{"formula": "La4Se3S", "sg": "Cmmm", "case": "(110) surface, ending in half a plane of La over 2 Se", "xc": "r2SCAN+rVV10", "workfunction [eV]": 3.0}
{"formula": "VO", "sg": "Pmmn", "xc": "r2SCAN+U", "a-axis thermal pressure coefficient at 300 K [MPa/K]": 4.5, "temperature derivative of thermal pressure in the b direction at 300 K [MPa/K]": 4.2, "c-axis thermal pressure coefficient at 300 K [MPa/K]": 4.5}
{"formula": "Ba₂MgGe₂O₇", "sg": "P-42₁m", "case": "F replacing O (FO), Wyckoff position 4e at (0.36, 0.86, 0.73)", "xc": "r2SCAN with HSE06 band edges", "zero-phonon line for hole capture in charge state -1 [eV]": 3.71, "reorganization energy for hole capture by the q = -1 defect [eV]": 1.43, "average phonon energy for hole capture in charge state -1 [meV]": 52, "lower bound on the HR factor for hole capture at charge -1": 27.5, "classical hole capture barrier from the configuration coordinate diagram (initial charge -1) [eV]": 0.90, "luminescence band maximum for radiative capture of a hole by the defect with charge -1 [eV]": 2.28}
{"formula": "ScAl2Ge", "sg": "P4/mmm", "xc": "r2SCAN", "3d-projected electron count per Sc site in the occupied bands": 2.2, "band center ε_3d − EF of occupied Sc states [eV]": -2.47, "3p-projected electron count per Al site in the occupied bands": 2.1, "band center ε_3p − EF of occupied Al states [eV]": -4.07, "4s-projected electron count per Ge site in the occupied bands": 1.4, "band center ε_4s − EF of occupied Ge states [eV]": -8.58}
{"formula": "NH4AgMoS4", "sg": "I-4", "xc": "r2SCAN+rVV10", "remark": "has imaginary modes; without LO-TO splitting", "highest phonon wavenumber at q = 0 (without LO–TO splitting) [1/cm]": 3362}
{"formula": "CsAgHgCl4", "sg": "P21/m", "xc": "r2SCAN+rVV10", "Vzz(Cs) [×10²¹ V/m²]": -2.27, "η of the EFG at Cs": 0.70, "magnitude of CQ(Cs) [MHz]": 0.188, "highest-frequency Cs NQR line [MHz]": 0.038, "Vzz(Ag) [×10²¹ V/m²]": 4.77}
{"formula": "Fe₂AgGe", "sg": "P-1", "xc": "r2SCAN", "density [g/cm^3]": 8.47, "E_compound − E_competing phases [meV/atom]": 46, "atomisation energy per atom [eV/atom]": 4.02, "N(EF) [per eV per atom]": 0.35}
{"formula": "CoPt5", "sg": "P4/mmm", "xc": "r2SCAN", "modulus of rigidity (G) [GPa]": 78.9, "E-modulus [GPa]": 214, "Poisson ratio": 0.36, "density [g/cm^3]": 19.5, "bulk modulus B [GPa]": 253, "universal anisotropy index A^U": 0.85}
{"formula": "Ta₂Pt₂In", "sg": "I4/mmm", "xc": "PBEsol", "density of electronic states g(E) within roughly 0.2 eV on either side of the Fermi level [states/eV per atom]": 0.434, "polarization-averaged intraband plasma energy [eV]": 4.571, "intraband plasma energy for polarisation parallel to the basal plane [eV]": 5.097, "Drude plasma energy ħω_p along the c axis [eV]": 3.275, "ρ × λ (directional average) [10⁻¹⁶ Ω m²]": 14.35, "basal-plane resistivity scaling figure of merit (ρ0λ) [10⁻¹⁶ Ω m²]": 11.64}
{"formula": "Ti₃Ni₄Sb₄", "sg": "I-42m", "case": "(101) slab, Ni-terminated, with TiSb and Ni beneath", "xc": "r2SCAN", "workfunction [eV]": 4.2}
{"formula": "La₃Mo₂N₆", "sg": "I4/mmm", "xc": "r2SCAN", "worst-axis ρ0λ [×10⁻¹⁶ Ω m²]": 128}
{"formula": "Mg₇Ag", "sg": "Fm-3m", "xc": "r2SCAN", "modulus of rigidity (G) [GPa]": 9.8, "E-modulus [GPa]": 27.3, "Poisson ratio": 0.40, "density [g/cm^3]": 2.71, "bulk modulus B [GPa]": 43.6, "universal anisotropy index A^U": 48}
{"formula": "HgZn₃SSe₃", "sg": "P3m1", "xc": "r2SCAN", "softest optical mode frequency at q = 0 (negative if unstable) [1/cm]": 24.39}
{"formula": "Cu₃VTe₃S", "sg": "R3m", "case": "Mo replacing vanadium (Mo_V), at the allowed chemical potentials that minimize its formation energy", "xc": "r2SCAN with HSE06 band edges", "remark": "further charges may be stable", "formation energy at the VBM for charge state +1 [eV]": 0.18, "formation energy at the VBM for charge state 0 [eV]": 0.74}
{"formula": "La₂MoO₆", "sg": "P2₁/c", "xc": "HSE06", "calculated direct gap Eg^dir [eV]": 3.89, "calculated electronic band gap Eg with SOC included [eV]": 3.73, "measured": "La2MoO6 (I-42m): band gap 3.65 eV (powder, absorption edge from reflection spectrum)"}
{"formula": "Zr₂TaWC₄", "sg": "P2/m", "case": "neutral Ta-on-W antisite defect (TaW), 32-atom simulation cell, with respect to the elemental phases", "xc": "PBEsol", "E_form [eV]": -1.4}
{"formula": "Pd₅Al₃", "sg": "Pbam", "case": "(100) slab, Pd-terminated, with Al beneath", "xc": "r2SCAN", "change in distance of the outermost Pd atoms from the slab midplane on relaxation [Å]": -0.18}
{"formula": "BeCdSi₂P₄", "sg": "I-4", "case": "(100) slab, terminated by 2 P, with BeCdSi₂ beneath", "xc": "r2SCAN", "change in distance of the outermost P atoms from the slab midplane on relaxation [Å]": -0.12}
{"formula": "Ba₂Mg₄Sn₃Bi", "sg": "P-4m2", "xc": "r2SCAN", "imaginary part of the interband dielectric function at 0.5 eV": 13, "imaginary part of the interband dielectric function at 0.75 eV": 9.4, "imaginary part of the interband dielectric function at 1 eV": 5.4, "imaginary part of the interband dielectric function at 1.25 eV": 5.8, "imaginary part of the interband dielectric function at 1.5 eV": 9.5, "imaginary part of the interband dielectric function at 2 eV": 17}
{"formula": "CsAgBrCl", "sg": "P4/nmm", "xc": "r2SCAN+rVV10", "in-plane (ab) hole effective mass [m_0]": 0.71}
{"formula": "Pd₂GeSi", "sg": "P4mm", "xc": "PBEsol", "density of electronic states g(E) within roughly 0.2 eV on either side of the Fermi level [states/eV per atom]": 0.251, "mean magnitude of the group velocity on the Fermi surface [10⁵ m/s]": 7.247, "polycrystalline shear modulus in the Voigt-Reuss-Hill approximation [GPa]": 48.37, "aggregate Young's modulus Y (VRH) [GPa]": 131.6, "elastic stiffness constant C11 [GPa]": 172.3, "elastic stiffness constant C12 [GPa]": 156.1}
{"formula": "CaCuAs", "sg": "P6₃/mmc", "case": "free carriers (electrons)", "xc": "r2SCAN+SOC", "remark": "The undoped crystal's own electrons and holes change the coefficient by 10 μV/K or more up to 10¹⁹ per cm³ at 300 K, up to 10²⁰ at 600 K and up to 10²⁰ at 900 K, and the second set's often at heavier doping and lower temperature too. Those values, of which some even have their sign reversed, hang on the gap, and on giving electrons and holes the same relaxation time. r2SCAN usually makes a gap too narrow. HSE06 gives these bands a gap of 0.48 eV", "absolute Seebeck coefficient S(T = 900 K) at doping level N = 1e+18 cm⁻³ [μV K⁻¹]": 46, "absolute Seebeck coefficient S(T = 900 K) at doping level N = 1e+19 cm⁻³ [μV K⁻¹]": 35, "absolute Seebeck coefficient S(T = 900 K) at doping level N = 1e+20 cm⁻³ [μV K⁻¹]": -90, "absolute Seebeck coefficient S(T = 900 K) at doping level N = 1e+21 cm⁻³ [μV K⁻¹]": -197}
{"formula": "VMnRuPt", "sg": "Pmmm", "xc": "r2SCAN", "unscreened Drude ħω_p [eV]": 4.78, "minimum Drude plasma frequency over polarization directions [eV]": 4.58, "lowest plasmon excitation energy [eV]": 11.78, "fraction of incident sunlight absorbed by an opaque specimen [%]": 38, "T_vis of a 10 nm film [%]": 11, "hyperbolic spectral bandwidth Δ(ħω) [eV]": 0.00}
{"formula": "LaCe₂Rh₂Pd₂Si₄", "sg": "Immm", "xc": "r2SCAN", "3p-projected electron count per Si site in the occupied bands": 2.8, "band center ε_3p − EF of occupied Si states [eV]": -3.05}
{"formula": "SrNi2Zn3", "sg": "P6/mmm", "xc": "r2SCAN", "elastic stiffness constant C33 [GPa]": 159.0, "elastic stiffness constant C44 [GPa]": 48.88, "Poisson's ratio (Hill)": 0.302, "longitudinal wave speed cL in a polycrystal [km/s]": 4.603, "polycrystalline transverse sound velocity [km/s]": 2.451, "Debye temperature derived from elastic moduli [K]": 321.0}
{"formula": "KBaTaS4", "sg": "P21/m", "xc": "r2SCAN+rVV10", "magnitude of CQ(Ba) [MHz]": 33.3, "highest-frequency Ba NQR line [MHz]": 18.5, "Vzz(Ta) [×10²¹ V/m²]": -10.4, "η of the EFG at Ta": 0.28, "magnitude of CQ(Ta) [MHz]": 800, "highest-frequency Ta NQR line [MHz]": 170}
{"formula": "La2Mn3CuGe4", "sg": "P-4m2", "xc": "r2SCAN", "5d-projected local density of states at the Fermi level per eV per lanthanum atom": 0.76, "4f-projected local density of states at the Fermi level per eV per lanthanum atom": 0.091, "3d-projected local density of states at the Fermi level per eV per manganese atom": 0.62, "3d-projected local density of states at the Fermi level per eV per copper atom": 0.17, "4s-projected local density of states at the Fermi level per eV per germanium atom": 0.036, "4p-projected local density of states at the Fermi level per eV per germanium atom": 0.26}
{"formula": "ZnO", "case": "migration of the N_O–V_O pair, q=+1", "xc": "r2SCAN", "migration energy for two-dimensional diffusion in the (0 0 1) plane [eV]": 1.49, "energy of the highest-lying transition state in which the impurity atom moves [eV]": 1.11, "3D migration energy Em (upper bound) [eV]": 1.64}
{"formula": "CdZnTe₂ (100) (P-4m2) [zincblende (110)]/BaZnOS (110) (Cmcm) interface", "xc": "r2SCAN+rVV10", "ideal work of separation [J/m²]": 0.64, "closest atomic contact across the interface [Å]": 1.94, "dipole potential step across the interface [eV]": 0.43}
{"formula": "Cs₂Ca₂AsSb", "sg": "P4mm", "xc": "r2SCAN", "polycrystalline shear modulus in the Voigt-Reuss-Hill approximation [GPa]": 10.24, "aggregate Young's modulus Y (VRH) [GPa]": 26.17, "elastic stiffness constant C11 [GPa]": 42.13, "elastic stiffness constant C12 [GPa]": 6.28, "elastic stiffness constant C13 [GPa]": 12.68, "elastic stiffness constant C33 [GPa]": 29.78}
{"formula": "Pb4SnS2Se3", "sg": "R3m", "case": "Cl substituting for Se (site 3 of 3), 1 in 12", "xc": "r2SCAN", "energy of substitution [eV]": -0.2}
{"formula": "CaMgMo₆S₈", "sg": "P1", "case": "neutral S vacancy (VS), S-rich conditions", "xc": "r2SCAN", "E_form [eV]": 3.6}